Simulation summary

compound	symmetry	case	method	remark	result	lab value
amorphous-SiO2/mostly crystalline HfO2 interface with an oxide layer of Ti and Pm in a 75:25 ratio	-	-	r2SCAN with HSE06's opening	a learned potential made the glass; 4f levels left out	computed slab band-gap energy 4.306 eV	-
YNi6Ga4	No. 187	-	DFT-r2SCAN	-	reflectivity (450 nm) 42 %; reflectivity (550 nm) 55 %; reflectivity (633 nm) 61 %; reflectivity (650 nm) 62 %	-
Hf3Rh2CuZn3	No. 189	-	DFT-r2SCAN	-	Re εr at 633 nm wavelength 0.27; ε2 at 633 nm 18	-
Ba2YFe3O8	No. 123	-1.5% biaxial strain in the (100) plane	PBEsol+DMFT	-	maximum dynamically screened moment of a d shell in the paramagnetic state 4.648 μ_B; maximum instantaneous local moment of a d shell 4.680 μ_B	-
(110)-oriented AgTeSe4 surface	No. 13	7.9 Å film	DFT-PBEsol	-	mean NN distance 2.461 angstrom; film thickness measured between the outermost atomic centers 6.003 angstrom; minimum nearest-neighbour distance 2.350 angstrom	-
tetragonal TiAl(001)/orthorhombic BiInO3(100) Schottky contact	-	-	r2SCAN+rVV10 with HSE06 band edges	this method failed a lab check: a barrier's change between two metals on one substrate	hole injection barrier 1.90 eV	-
Sc2MnGa5	No. 139	-	DFT-r2SCAN	-	unscreened plasma frequency 3.79 eV; vF,rms 4.91 ×10⁵ m/s; ρ0 × λ 18.1 ×10⁻¹⁶ Ω m²; lowest Drude plasma frequency 3.75 eV; ωp,max 3.82 eV; product of bulk resistivity and mean free path (ρ0λ) along the optimal axis 17.7 ×10⁻¹⁶ Ω m²	-
La6Pd2Al	No. 71	-	DFT-r2SCAN	-	closest La–Pd contact distance 2.85 angstrom; closest Pd–Al contact distance 3.06 angstrom; closest La–Al contact distance 3.28 angstrom	-
(10-11)-oriented BaGa4O7 surface	No. 176	terminated by O over O and Ga, from the bulk band edges	DFT-HSE06	-	surface ionization energy 7.54 eV	-
Cd4SeS3	Pmn21	interstitial H	r2SCAN+rVV10 with HSE06 band edges	-	(+/-) thermodynamic transition level above the valence band edge 1.81 eV; (+/-) thermodynamic transition level below the conduction band edge 0.24 eV	-
BaHI	No. 129	-	r2SCAN+rVV10	-	computed minimum direct band gap 3.05 eV; computed Eg (with SOC) 2.95 eV	-
Gd3OsO7	Amm2	-	DFT-r2SCAN	-	avg. Bader vol. (Gd) 14.4 Å³; avg. Bader vol. (Os) 10.7 Å³; avg. Bader vol. (O) 13.2 Å³	-
Mg14CdZnO16	Pmmm	-	DFT-r2SCAN	-	volume 9.6 Å^3/atom	-
(11-20)-oriented BeZnS2 surface	No. 8	5.4 Å film	DFT-HSE06	-	surface electron affinity 3.47 eV	-
Hf2Zr2Ni3As8	No. 115	-	mBEEF	-	D(E) averaged from about 0.4 eV below to about 0.4 eV above EF 0.391 states/eV per atom	-
cubic BP	-	-1.6% uniaxial strain along [001]	SCAN0	-	volume 11.3 Å^3/atom	unstrained BP (F-43m): volume = 11.77 Å³/atom (diffraction)
Sc4AgAu2Zn	No. 166	-	DFT-r2SCAN	-	reflectivity (450 nm) 36 %; reflectivity (550 nm) 33 %; reflectivity (633 nm) 41 %; reflectivity (650 nm) 43 %	-
CrI3	R-3	at 600 K	r2SCAN+U+rVV10	-	κL,a 1.6 W/(m·K); lattice thermal conductivity κl in the b direction 1.6 W/(m·K); κL along c 0.31 W/(m·K)	-
amorphous magnesium silicon aluminum titanium oxide (Mg0.56Si0.33Al0.06Ti0.05O1.41)	-	-	DFT-r2SCAN	a learned potential made the glass	per-atom formation energy -2.943 eV per atom	-
Ca6Au2Sn7	No. 12	-	DFT-r2SCAN	-	closest Au–Sn contact distance 2.73 angstrom; first-neighbor distance r(Sn–Sn) 2.90 angstrom; closest Ca–Au contact distance 3.11 angstrom; closest Ca–Sn contact distance 3.22 angstrom	-
C20H8I2Mn2O8S2	P-1	-	DFT-r2SCAN	-	conduction-band effective mass 2.74 m_0	-
Mn5Pt6Cu	No. 71	-	DFT-r2SCAN	-	E_f -0.68 eV per atom	-
KCrP2Se5S2	No. 5	-	r2SCAN+rVV10	-	AFM ordering temperature (TN) 13 K; T_ord (mean field) 22 K; paramagnetic Curie temperature θp -21 K; magnon bandwidth W 5.5 meV; maximum spin-wave velocity 2.8 km/s; minimum spin-wave velocity 0.74 km/s	-
GdBi16ScAs6Te18	P1	-	r2SCAN+rVV10	-	computed electronic band gap 0.45 eV	-
rock-salt PbTe	-	La-on-Pb substitution	DD-RSH-CAM	further charges may be stable	(+/0) thermodynamic transition level above the valence band edge 0.93 eV; (+/0) thermodynamic transition level below the conduction band edge 0.00 eV	-
Na2CuRhF8	No. 12	-	r2SCAN+U	-	closest Cu–F contact distance 1.83 angstrom; closest Rh–F contact distance 1.89 angstrom; closest Na–F contact distance 2.21 angstrom	-
clinopyroxene CaZnGe2O6	No. 15	Zn-on-Ca antisite, in the growth that favours it most	r2SCAN with HSE06 band edges	-	defect formation energy at the valence band maximum (q = 0) 0.66 eV	-
Fe4CoPd3	Im-3m	-	DFT-r2SCAN	-	site magnetic moment (max.) 3.31 μ_B; magnetization 1.71 T; magnitude of the spin polarisation of the Fermi-level density of states 71 %; magnetic energy difference ΔE = E_other − EFM (lowest-energy other order) 59 meV per magnetic atom	-
Y6CrIn2N3	C2/m	-	DFT (LDA)	-	computed electronic band gap 0.00 eV	-
Ca2TiO(PO4)2	Cc	-	r2SCAN shifted to the HSE06 gap	-	direct absorption onset at α = 1 μm⁻¹ 4.64 eV; computed absorption threshold measured from the band-gap energy 0.02 eV; direct absorption onset at α = 10 μm⁻¹ 5.03 eV; direct optical absorption coefficient α at λ = 589 nm 0.00 per μm; η_max of an ideal 0.5 μm thick solar cell (direct transitions only) 0.0 %	-
NdMnPO	No. 129	-	r2SCAN and HSE06	-	low-frequency dielectric constant 18.7	-
Rb2CuAuO4	No. 38	-	DFT-r2SCAN	-	energy offset between the first and second valence bands 0.10 eV	-